{"compound": "copper vanadium sulfide (CuVS2)", "space_group": "R3m, #160", "method": "r2SCAN", "bulk modulus [GPa]": 92}
{"compound": "Ta2Sb5S12", "space_group": "C2/m, #12", "method": "r2SCAN+rVV10", "bulk modulus [GPa]": 30}
{"compound": "C14H15NO2S", "space_group": "P-1", "method": "r2SCAN+rVV10", "bulk modulus [GPa]": 12}
{"compound": "C5H4P2O3Se2", "space_group": "P-1, #2", "method": "rVV10", "remark": "doubtful: the cell isn't fully relaxed", "bulk modulus [GPa]": 14}
{"compound": "scandium indium selenide (ScInSe2)", "space_group": "P6_3/mmc, #194", "method": "r2SCAN+rVV10", "bulk modulus [GPa]": 48}
{"compound": "Hf4CN", "space_group": "I41md", "method": "r2SCAN", "bulk modulus [GPa]": 194}
{"compound": "GaSi3C3N", "space_group": "Pm, #6", "method": "r2SCAN", "bulk modulus [GPa]": 221}
{"compound": "cubic cesium antimonide", "method": "r2SCAN+rVV10", "bulk modulus [GPa]": 13}
{"compound": "MgHfNi4 intermetallic", "space_group": "F-43m, #216", "method": "HSEsol", "bulk modulus [GPa]": 179}
{"compound": "cesium cadmium arsenide (CsCd4As3)", "space_group": "P4/mmm, #123", "method": "r2SCAN+rVV10", "bulk modulus [GPa]": 33}
{"compound": "C15H8BrNS2", "space_group": "P-1, #2", "method": "r2SCAN+rVV10", "bulk modulus [GPa]": 12}
{"compound": "C15H12BrFN2O4", "space_group": "P1", "method": "r2SCAN+rVV10", "bulk modulus [GPa]": 13}
{"compound": "Mg4In", "space_group": "I4/m", "method": "r2SCAN", "bulk modulus [GPa]": 43}
{"compound": "wurtzite indium nitride", "space_group": "P6_3mc, #186", "method": "r2SCAN", "bulk modulus [GPa]": 140, "experiment": "bulk modulus = 125 GPa (wurtzite, X-ray diffraction)"}
{"compound": "lanthanum aluminum oxide (La2Al2O)", "space_group": "Fd-3m, #227", "method": "r2SCAN", "bulk modulus [GPa]": 83}
{"compound": "Hf4AlC2S", "space_group": "P-6m2", "method": "r2SCAN", "bulk modulus [GPa]": 159}
{"compound": "In3SeF7", "space_group": "P3m1, #156", "method": "r2SCAN+rVV10", "bulk modulus [GPa]": 18}
{"compound": "G-phase Ti6Ni16Ge7", "method": "r2SCAN", "bulk modulus [GPa]": 197}
{"compound": "CaGaAl intermetallic", "space_group": "Pnma, #62", "method": "r2SCAN", "bulk modulus [GPa]": 57}
{"compound": "SrAu2GeSe2S2", "space_group": "C2, #5", "method": "r2SCAN+rVV10", "bulk modulus [GPa]": 33}
{"compound": "HgPtO2", "space_group": "P21/c", "method": "r2SCAN", "bulk modulus [GPa]": 113}
{"compound": "β-cristobalite silica", "space_group": "I-42d, #122", "method": "LDA", "bulk modulus [GPa]": 28, "experiment": "SiO2 (amorphous): bulk modulus = 38 GPa (293 K)"}
{"compound": "Cd2Os2O7", "space_group": "Fd-3m", "method": "r2SCAN", "bulk modulus [GPa]": 188, "experiment": "bulk modulus = 190.4 GPa (pyrochlore, single crystal, 4 K, high-pressure single-crystal X-ray diffraction)"}
{"compound": "SrPd4Sn2 intermetallic", "space_group": "I4/mcm, #140", "method": "r2SCAN", "bulk modulus [GPa]": 110}
{"compound": "ordered Ca4Sb0.5As2.5", "space_group": "I-4, #82", "method": "r2SCAN+rVV10", "bulk modulus [GPa]": 49}
{"compound": "B2 thallium(I) chloride", "method": "BEEF-vdW", "bulk modulus [GPa]": 17, "experiment": "bulk modulus = 23.5 GPa"}
{"compound": "Heusler AuAgZn2", "method": "r2SCAN", "bulk modulus [GPa]": 122}
{"compound": "yttrium cobalt iridium silicide (Y2CoIrSi4)", "space_group": "Amm2, #38", "method": "r2SCAN", "bulk modulus [GPa]": 136}
{"compound": "Sr4HgSn2 intermetallic", "space_group": "R-3m, #166", "method": "r2SCAN", "bulk modulus [GPa]": 30}
{"compound": "PrCoGe2", "space_group": "Cmcm", "method": "r2SCAN", "bulk modulus [GPa]": 96}
{"compound": "cesium iridium sulfide (Cs4IrS4)", "space_group": "C2/m, #12", "method": "HISS", "remark": "not the ground state", "bulk modulus [GPa]": 17}
{"compound": "FeRh9Pt2 intermetallic", "space_group": "P4/mmm, #123", "method": "r2SCAN", "bulk modulus [GPa]": 266}